compound & symmetry & system & theory & remark & result & lab value \\
\hline
ordered RuGa$_{0.5}$Al$_{0.5}$ & Fm$\bar{3}$m & at the lattice parameters of Co$_{2}$GaAl & DFT-PBEsol & - & lowest zone-center optical phonon frequency (negative if imaginary) 253.7 cm⁻¹ & - \\
In4PSb3 & R3m & -1.5% biaxial strain in the (0001) plane & DFT-r2SCAN & - & lowest zone-center optical phonon frequency (negative if imaginary) 29.44 cm⁻¹ & - \\
Ag$_{4}$NiAu & P4/mmm & - & GAM & - & lowest zone-center optical phonon frequency (negative if imaginary) 39.19 cm⁻¹ & - \\
Mg3N2 & R-3c & at 16 GPa & DFT-PBEsol & - & lowest zone-center optical phonon frequency (negative if imaginary) 236.6 cm⁻¹; isotropic average of the lattice thermal conductivity tensor at room temperature 22.87 W/m-K; phonon thermal conductivity κ$_{ph}$ in the plane normal to c at room temperature 22.35 W/m-K; lattice thermal conductivity parallel to c (300 K) 23.91 W/m-K; isotropic average of the lattice thermal conductivity tensor at room temperature in the absence of isotopic disorder 23.93 W/m-K & - \\
Ba3Ta2O8 & R-3m & - & DFT-r2SCAN & - & lowest zone-center optical phonon frequency (negative if imaginary) -49.51 cm⁻¹; ε$_{∞}$ (isotropic average) 3.460; direction-averaged n(0) 1.860; Δn (n$_{e}$ − n$_{o}$) 0.031 & - \\
MoNi$_{2}$ & Cmcm & at the lattice parameters of MoRh$_{2}$ & DFT-PBEsol & - & lowest zone-center optical phonon frequency (negative if imaginary) 76.41 cm⁻¹ & - \\
La$_{3}$NiCu$_{3}$ & C2/m & - & DFT-PBEsol & - & lowest zone-center optical phonon frequency (negative if imaginary) 35.03 cm⁻¹ & - \\
Ca$_{2}$ZrTiO$_{6}$ & C2/m & - & rigid-ion Morse (force field) & - & lowest zone-center optical phonon frequency (negative if imaginary) 102.3 cm⁻¹ & - \\
K$_{3}$YNb$_{2}$O$_{8}$ & P$\bar{3}$m1 & - & r²SCAN+D3(BJ)-ATM & - & lowest zone-center optical phonon frequency (negative if imaginary) -30.85 cm⁻¹; ε$_{∞}$ (isotropic average) 3.083; direction-averaged n(0) 1.756; Δn (n$_{e}$ − n$_{o}$) 0.038 & - \\
ZrIrZnIn & F-43m & +1% uniaxial strain along [110] & DFT-HSE06 & - & lowest zone-center optical phonon frequency (negative if imaginary) 97.95 cm⁻¹ & - \\
BiSBr & P2$_{1}$/m & -0.8% biaxial strain parallel to (100) & rVV10 & - & lowest zone-center optical phonon frequency (negative if imaginary) 38.75 cm⁻¹ & - \\
In5BAs2Sb4 & P3m1 & - & DFT-r2SCAN & - & lowest zone-center optical phonon frequency (negative if imaginary) 16.67 cm⁻¹ & - \\
ZnAl$_{2}$Te$_{4}$ & P$\bar{4}$2m & - & DFT-PBEsol & - & lowest zone-center optical phonon frequency (negative if imaginary) 57.59 cm⁻¹; ε$_{∞}$ (isotropic average) 8.771; direction-averaged n(0) 2.962; Δn (n$_{e}$ − n$_{o}$) 0.015 & - \\
Be1 Hg1 Te5 Zn3 & Imm2 & - & DFT-PBEsol & - & lowest zone-center optical phonon frequency (negative if imaginary) 24.61 cm⁻¹ & - \\
Sc$_{2}$InAl$_{3}$N$_{6}$ & P$\bar{3}$m1 & -0.8% biaxial strain parallel to (0001) & DFT-PBEsol & - & lowest zone-center optical phonon frequency (negative if imaginary) 94.92 cm⁻¹; isotropic average of the lattice thermal conductivity tensor at room temperature 15.09 W/m-K; phonon thermal conductivity κ$_{ph}$ in the plane normal to c at room temperature 16.93 W/m-K; lattice thermal conductivity parallel to c (300 K) 11.41 W/m-K; isotropic average of the lattice thermal conductivity tensor at room temperature in the absence of isotopic disorder 15.10 W/m-K & - \\
CaLaIn4 & Imm2 & -2% uniaxial strain along [100] & PET-MAD-S 1.6 (machine-learned potential) & - & lowest zone-center optical phonon frequency (negative if imaginary) 57.32 cm⁻¹ & - \\
In$_{4}$BAs$_{2}$PSb$_{2}$ & Cm & under biaxial strain of -2.4% in the (001) plane, other dimensions fixed & MACE-MPA-0 (machine-learned potential) & - & lowest zone-center optical phonon frequency (negative if imaginary) 42.90 cm⁻¹ & - \\
Ga$_{2}$Al$_{2}$AsSb$_{3}$ & P3m1 & - & DFT (LDA) & - & lowest zone-center optical phonon frequency (negative if imaginary) 39.88 cm⁻¹ & - \\
Ca$_{4}$TaNbN$_{6}$ & C2 & - & SevenNet-l3i5 (machine-learned potential) & - & lowest zone-center optical phonon frequency (negative if imaginary) -114.5 cm⁻¹ & - \\
MgCrMn2B4 & Pmmm & - & DFT-PBEsol & - & lowest zone-center optical phonon frequency (negative if imaginary) 148.9 cm⁻¹ & - \\
TiWZn$_{4}$ & P4/mmm & - & MACE-MPA-0 (machine-learned potential) & doubtful: it relaxed to a cell whose proportions differ from the given one's by over 8% & lowest zone-center optical phonon frequency (negative if imaginary) 74.67 cm⁻¹ & - \\
CaMg2Sb2 & P-3m1 & - & DFT-PBEsol & - & lowest zone-center optical phonon frequency (negative if imaginary) 77.59 cm⁻¹; isotropic average of the lattice thermal conductivity tensor at room temperature 5.262 W/m-K; phonon thermal conductivity κ$_{ph}$ in the plane normal to c at room temperature 5.265 W/m-K; lattice thermal conductivity parallel to c (300 K) 5.257 W/m-K; isotropic average of the lattice thermal conductivity tensor at room temperature in the absence of isotopic disorder 5.321 W/m-K & thermal conductivity = 4.55 W/(m K) (polycrystal, 295 K, laser flash) \\
Zr$_{2}$Ir$_{2}$BiSb & P$\bar{4}$m2 & - & DFT (LDA) & - & lowest zone-center optical phonon frequency (negative if imaginary) 93.80 cm⁻¹ & - \\
Mg$_{2}$ScNbO$_{6}$ & R3 & - & DFT-r2SCAN & - & lowest zone-center optical phonon frequency (negative if imaginary) 213.0 cm⁻¹; ε$_{∞}$ (isotropic average) 4.196; direction-averaged n(0) 2.048; Δn (n$_{e}$ − n$_{o}$) -0.041 & - \\
Y$_{3}$Al$_{2}$InN$_{6}$ & C2/m & at the lattice parameters of Y$_{3}$Sc$_{2}$InN$_{6}$ & DFT-r2SCAN & - & lowest zone-center optical phonon frequency (negative if imaginary) -312.4 cm⁻¹; ε$_{∞}$ (isotropic average) 7.759; direction-averaged n(0) 2.786 & - \\
As₂OSeS & P1 & biaxial ε_∥ = -1.6%, (010) plane & r²SCAN+D3(BJ) & - & lowest zone-center optical phonon frequency (negative if imaginary) 49.78 cm⁻¹ & - \\
CoAu$_{5}$ & Cmmm & - & PET-OMat-S (machine-learned potential) & not the ground state; doubtful: it relaxed to a cell whose proportions differ from the given one's by over 8% & lowest zone-center optical phonon frequency (negative if imaginary) 59.81 cm⁻¹ & - \\
Ag10InSn & C2/m & +1.5% biaxial strain in the (001) plane & PET-OMat-S (machine-learned potential) & - & lowest zone-center optical phonon frequency (negative if imaginary) 46.00 cm⁻¹ & - \\
RuRh$_{2}$Pt & I4/mmm & - & MACE-MPA-0 (machine-learned potential) & - & lowest zone-center optical phonon frequency (negative if imaginary) 138.3 cm⁻¹ & - \\
HfSe$_{3}$ & P2$_{1}$/m & -0.5% biaxial strain parallel to (001) & r²SCAN+D3(BJ) & - & lowest zone-center optical phonon frequency (negative if imaginary) 49.12 cm⁻¹ & - \\
Si$_{2}$CGe & Fmm2 & -1.6% uniaxial strain parallel to [001] & MACE-MPA-0 (machine-learned potential) & - & lowest zone-center optical phonon frequency (negative if imaginary) 139.8 cm⁻¹ & - \\
Cu$_{2}$O & Pn$\bar{3}$m & +1.5% [110]/[001] shear strain & DFT (LDA) & - & lowest zone-center optical phonon frequency (negative if imaginary) 44.95 cm⁻¹ & - \\